We ran PBEsol on Ba2Pb2As2O (space group I4/mmm, tetragonal) and found that its calculated bandgap energy is 0.0 eV.

We ran MACE-MPA-0 (machine-learned potential) on Mg2Y6Ga3Si (space group I4mm, tetragonal) (biaxially strained by -2.4% in the (001) plane) and found that its lowest ω_opt(Γ) (< 0 if imaginary) is 59.65 cm⁻¹.

We ran r2SCAN on ScVNi2Sn2 (space group Pmn21) and found that its main component Vzz of the EFG tensor at Sc is 0.99 ×10²¹ V/m², its η of the EFG at Sc is 0.38, its magnitude of the Sc quadrupole coupling constant is 5.25 MHz, its highest Sc NQR frequency is 1.11 MHz, its main component Vzz of the EFG tensor at V is -1.91 ×10²¹ V/m² and its η of the EFG at V is 0.28.

We ran r2SCAN on Y3Rh2Ga (space group P4/mmm, tetragonal) and found that its heat of formation is -0.8 eV per atom.

When CuAu2Ag6Sn3 (space group C2/m, monoclinic) is calculated with r2SCAN, the calculated bandgap energy is 0.0 eV.

When a nickel atom occupying a copper lattice site in Rh2CuSi (space group Fm-3m, cubic) (1 of 8 replaced) is calculated with HSE06, the electronic density of states near the Fermi level (within about 0.4 eV) is 0.268 states/eV per atom, the spin polarisation in the vicinity of the Fermi level is -24.72 %, the net spin magnetization integrated over the cell is 2.774 Bohr magnetons and the max. atomic spin moment ms is 1.295 Bohr magnetons.

When CaNiP2O7 (space group P-1, triclinic) (at a temperature of 600 K) is calculated with r2SCAN+U, the ω at 50% κph accumulation is 87 cm⁻¹ and the ω at 90% κph accumulation is 578 cm⁻¹.

We ran HSE06+D3(BJ) on Y3AlHf2N4 (space group Cm) and found that its electronic density of states near the Fermi level (within about 0.4 eV) is 0.313 states/eV per atom and its energy relative to the composition-weighted average of Al2HfN2 and Y2HfN2 in their R-3m forms is 27.97 meV atom⁻¹.

We ran LDA on iron tetranitride (space group P-1, triclinic) and found that its net magnetization is 0.0 μB/atom.

We ran HSE06+D3 on ilmenite magnesium metatitanate and found that its bulk elastic modulus is 193 GPa. Measurements on it find a bulk modulus of 161 GPa (single crystal, high-pressure single-crystal X-ray diffraction).

When SrLaAl3O7 (space group Cmm2) is calculated with r2SCAN, the αe is 2.53, the conduction-band polaron binding energy is 152 meV, the electron effective mass including polaronic renormalisation is 0.83 mₑ, the Fröhlich α (holes) is 7.90 and the mean LO phonon frequency ωLO is 58 meV.

When Y3Sc2 (space group C2/c) is calculated with r2SCAN, the volume per atom is 30 Å³/atom.

When Hf3Rh6Zn2Ga (space group Immm, orthorhombic) (at a pressure of 15 GPa) is calculated with PET-OMAD-S (machine-learned potential), the lowest ω_opt(Γ) (< 0 if imaginary) is 87.43 cm⁻¹.

When ScPd8Bi2 (space group C2/m, monoclinic) is calculated with r2SCAN, the reflectance at a wavelength of 450 nm is 56 %, the reflectance at a wavelength of 550 nm is 57 %, the reflectance at a wavelength of 633 nm is 59 % and the reflectance at a wavelength of 650 nm is 60 %.

When AuCu3-type UIr3 is calculated with r2SCAN, the wavelength of the reflectance dip is 450 nm and the reflectivity at the dip wavelength is 50 %.

We ran r2SCAN on La3Ge7 (space group Cmmm, orthorhombic) and found that its unscreened free-carrier plasma energy ħω_p is 3.79 eV, its smallest principal Drude plasma energy ħω_p is 2.27 eV, its position of the lowest plasmon resonance is 14.70 eV, its negative of the ratio of the real to the imaginary part of the permittivity at 633 nm is 0.32, its solar absorptance of an opaque sample is 36 % and its visible light transmittance of a 10 nm film is 27 %.

When Ba3SiSe4O (space group R3m, rhombohedral) is calculated with AK13, the electron effective mass is 0.80 mₑ.

We ran r2SCAN + spin-orbit coupling on electrons in NaAl(CO3)(OH)2 (space group Imma) and found that its highest power factor normalised by the relaxation time at 300 K with a Seebeck coefficient of magnitude no less than 100 microvolts per K is 3.2 ×10¹⁰ W/(m K² s) and its highest power factor normalised by the relaxation time at 600 K with a Seebeck coefficient of magnitude no less than 100 microvolts per K is 14 ×10¹⁰ W/(m K² s).

When Cu13MoSi3S16 (space group P-43n) is calculated with r2SCAN, the D(EF) is 0.37 per eV per atom.

We ran r2SCAN on Sr2Pd4AgSb3 (space group P-4m2, tetragonal) and found that its D(EF) is 0.44 per eV per atom.

We ran r2SCAN with HSE06 band edges on C on O's site in Sc2Mo3O12 (space group Pbcn) (site 8d at 0.17 0.36 0.2) (remark: further charges may be stable) and found that its free-to-bound emission linewidth at 300 K (electron capture in charge state +3) is 0.75 eV.

When Rh14IrPt (space group Amm2, orthorhombic) is calculated with r2SCAN, the plasma energy is 6.60 eV, the root-mean-square Fermi velocity is 4.16 ×10⁵ m/s, the product of electrical resistivity ρ and carrier mean free path λ is 5.23 ×10⁻¹⁶ Ω m², the lowest free-carrier plasma energy is 6.36 eV, the largest principal value of ωp is 6.73 eV and the ρλ product along the best axis is 5.11 ×10⁻¹⁶ Ω m².

When SrPdAl3 (space group I4mm) is calculated with HSE06, the lowest ω_opt(Γ) (< 0 if imaginary) is 105.3 cm⁻¹.

When Cd substituting for Ga in a sheet of GaSF (1 in 12) is calculated with BLYP, the electron affinity (EA) is 7.9 eV.

We ran r2SCAN+rVV10 on La4SnAs2S (space group P2/m) and found that its ρλ along the worst axis is 105 ×10⁻¹⁶ Ω m².

We ran r2SCAN+U+rVV10 on C2H8N2O7V2Zn2 (space group P2_1, monoclinic) and found that its V 3d PDOS per atom integrated over occupied states is 2.9, its DOS-weighted average of E − E_VBM over occupied V 3d states is -3.12 eV, its C 2p PDOS per atom integrated over occupied states is 2.9, its DOS-weighted average of E − E_VBM over occupied C 2p states is -4.52 eV, its O 2p PDOS per atom integrated over occupied states is 4.9 and its DOS-weighted average of E − E_VBM over occupied O 2p states is -2.27 eV.

We ran SCAN+rVV10 on Mn3NiAl4 (space group C2/m, monoclinic) (remark: doubtful: it includes the strain energy of another functional's geometry) and found that its E − E(Pmmm ordering) is -4.435 meV atom⁻¹.

When β-aluminium titanate (space group Cmcm, orthorhombic) (-1.2% uniaxial strain parallel to [010]) is calculated with PBEsol, the lowest ω_opt(Γ) (< 0 if imaginary) is 174.4 cm⁻¹, the ε∞ (isotropic average) is 4.155 and the mean long-wavelength refractive index is 2.038. Measurements on unstrained Al2TiO5 (Cmcm) find a refractive index of 2.025 (at 589 nm, least principal value).

We ran r2SCAN on Au2O3 (space group Fdd2) (remark: signs depend on the cell's orientation) and found that its electronic contribution to the electro-optic coefficient r33 is -1.60 pm/V, its electronic contribution to the electro-optic coefficient r23 is 0.49 pm/V, its electronic contribution to the electro-optic coefficient r42 is 0.75 pm/V, its electronic contribution to the electro-optic coefficient r51 is -0.04 pm/V and its electronic contribution to the electro-optic coefficient r13 is -0.02 pm/V.

We ran r2SCAN on Rb3Li2TiF9 (space group P-3m1, trigonal) and found that its heat of formation is -3.3 eV per atom.

When CdZnAsI (space group Pna2_1, orthorhombic) is calculated with r2SCAN+rVV10, the bulk elastic modulus is 35 GPa.

When copper(II) tantalate (space group P-1, triclinic) (at a temperature of 300 K) is calculated with r2SCAN, the size of cubic forces relative to harmonic forces in per cent for classical thermal motion is 14, the percent of heat-carrying phonon scattering due to four-phonon processes is 6 and the coherences' conductivity κC as a percentage of total lattice thermal conductivity is 3.